With PET-OMat-S+D3(BJ) (machine-learned potential), we obtain for HfSnS$_4$ (No. 156) (+1.5% uniaxial strain along [1-100]) a strain energy of 1.978 meV atom⁻¹ and a uniaxial stress σ (positive in tension) of 1.885 GPa.
Calculations on kesterite-type CZTSe with DFT-r2SCAN yield a ΔE$_f$ of -0.47 eV atom⁻¹. In the lab, it shows a formation enthalpy of -392 kJ/mol (calorimetry of direct synthesis from the elements).
Calculations on Sc6RhPd5 (Cmmm) with DFT-r2SCAN yield an absorption cross section per unit volume of a small sphere in water from 400 to 700 nm of 30 μm²/μm³ and an absorption cross section per unit volume of a small sphere in water from 700 to 1350 nm of 6.6 μm²/μm³.
Calculations on the oxygen vacancy in scandium tantalate (ScTaO$_4$) (No. 30) (site 4c at 0.19 0.21 0.29) with r²SCAN with HSE06 band edges (remark: further charges may be stable) yield a ZPL (h⁺ capture at q = +1) of 3.63 eV, an E$_{rel}$ (h⁺ capture at q = +1) of 1.03 eV, an average phonon energy for hole capture in charge state +1 of 60 meV, a lower bound on the electron–phonon coupling strength (Huang–Rhys S) for hole capture at defect charge +1 of 17.0, a classical hole capture barrier (q = +1) of 1.64 eV and a free-to-bound emission peak (radiative hole capture, initial q = +1) of 2.60 eV.
Calculations on LaPd6Au5 (Immm) with DFT-r2SCAN yield a La 5d electron count per atom (filled states) of 2.2, an occupied La 5d band centre relative to E$_F$ of -3.27 eV, a La 4f electron count per atom (filled states) of 0.3, an occupied La 4f band centre relative to E$_F$ of -2.41 eV, a Pd 4d electron count per atom (filled states) of 9.4 and an occupied Pd 4d band centre relative to E$_F$ of -2.27 eV.
With DFT-r2SCAN, we obtain for K$_2$Pb(SeO$_3$)$_2$ (No. 166) a Se 4p electron count per atom (filled states) of 2.2, a Se 4p-band center vs. VBM (occupied states) of -5.09 eV, an O 2p electron count per atom (filled states) of 4.9 and an O 2p-band center vs. VBM (occupied states) of -2.85 eV.
With PET-OMat-S (machine-learned potential), we obtain for Sc$_6$ZnTe$_2$(10$\bar{1}$0) (No. 189) (6.7 Å film) a surface energy σ of 0.75 J m-2.
Calculations on Te vacancy in Ga2TeSe2 (I41md) with r²SCAN+rVV10 with HSE06 band edges (remark: further charges may be stable) yield an ε(2+/0) − E$_v$ of 0.12 eV, an E$_c$ − ε(2+/0) of 2.41 eV, an ε(0/1-) − E$_v$ of 1.45 eV, an E$_c$ − ε(0/1-) of 1.07 eV, an ε(1-/2-) − E$_v$ of 1.78 eV and an E$_c$ − ε(1-/2-) of 0.75 eV.
Calculations on MgCrO$_3$ (No. 62) with DFT-HSE06 yield a computed smallest valence-to-conduction band separation at the same k-point of 1.82 eV.
Calculations on EuRhIn (No. 62) with DFT-r2SCAN yield a shear modulus μ of 25.3 GPa, an elastic modulus of 68.5 GPa, a Poisson's ratio of 0.35, a density ρ of 9.08 g cm⁻³, a bulk modulus of elasticity of 77.5 GPa and a universal elastic anisotropy index of 0.48.
With DFT-r2SCAN, we obtain for ordered MgHf$_{0.5}$Zr$_{1.5}$N$_3$ (No. 12) a ΔE$_f$ of -1.72 eV atom⁻¹.
With HSE06+D3, we obtain for Ge$_2$HCl$_5$ (No. 14) a mean atomic volume of 29.4 Å³ per atom.
With DFT-r2SCAN, we obtain for the neutral iridium vacancy in LaIrIn (No. 189) (site 2d at 1/3 2/3 0.5, Ir-rich) an E$_f$ of 1.07 eV.
With r²SCAN with HSE06 band edges, we obtain for antisite tantalum on the calcium sublattice in Ca$_4$Ta$_2$O$_9$ (No. 14) (site 2d at 0.5 0 0.5, in the growth that favours it most) (remark: further charges may be stable) an E$_{form}$ (E$_F$ at midgap) of -4.09 eV.
Calculations on Y$_4$P$_3$Te (No. 194) with DFT-r2SCAN yield a bandwidth of hyperbolic dispersion of 0.32 eV and an average interband contribution to Im(ε) in the 800–2500 nm range of 13.
Calculations on LiPdGaO$_4$ (No. 74) with DFT-r2SCAN yield an effective mass of electrons of 0.80 m_0.
Calculations on SrPt2Sb2 (P4/nmm) with DFT-r2SCAN yield a CIELAB lightness of 76, a colour parameter a* of -3, a CIELAB b* (+ yellow, − blue) of 13 and a CIELAB chroma C* of 14.
Calculations on RbSnIO$_6$ (No. 182) with r²SCAN shifted to the HSE06 gap yield a RI at 589 nm (polarization ⊥ c) of 1.75 and a refractive index n in the crystallographic c direction at λ = 589 nm of 1.70.
Calculations on Cs$_3$Bi$_2$NpS$_6$ (No. 12) with DFT-HSE06 yield a computed VBM–CBM gap of 2.02 eV.
With optB86b-vdW+SOC, we obtain for NiGaSn$_2$O$_6$ (No. 146) a density of states within about 0.4 eV of the Fermi energy of 0.260 states/eV per atom, a largest on-site spin moment of 1.323 μ_B and a magnitude of the largest atomic orbital magnetic moment of 0.143 μ_B.
With r²SCAN with HSE06 band edges, we obtain for interstitial P in Al2AsP (P-4m2) (in the growth that favours it most) an E$_{form}$ (E$_F$ at midgap) of 3.41 eV.
Calculations on a selenium substitutional on phosphorus in cadmium diphosphide (CdP$_2$) (No. 33) (site 4a at 0.01 0.73 0.15) with r²SCAN with HSE06 band edges (remark: further charges may be stable) yield a full width at half maximum of the emission band at 300 K for hole capture at charge -1 of 0.34 eV.
With r²SCAN+rVV10, we obtain for P63mc CdS(10-10) on R-3m RbLuS2(0001) a W$_{sep}$ of 0.323 J m-2, a d$_{min}$ (film–substrate) of 3.50 angstrom and a potential step due to the interface dipole of 2.62 eV.
With r²SCAN+rVV10 with HSE06 band edges, we obtain for Fm-3m MgSe(100) on Cmc21 SrBi2Ta2O9(100) a valence band offset E$_v$(MgSe) − E$_v$(SrBi$_2$Ta$_2$O$_9$) of 1.85 eV and a conduction band offset E$_c$(MgSe) − E$_c$(SrBi$_2$Ta$_2$O$_9$) of 0.65 eV.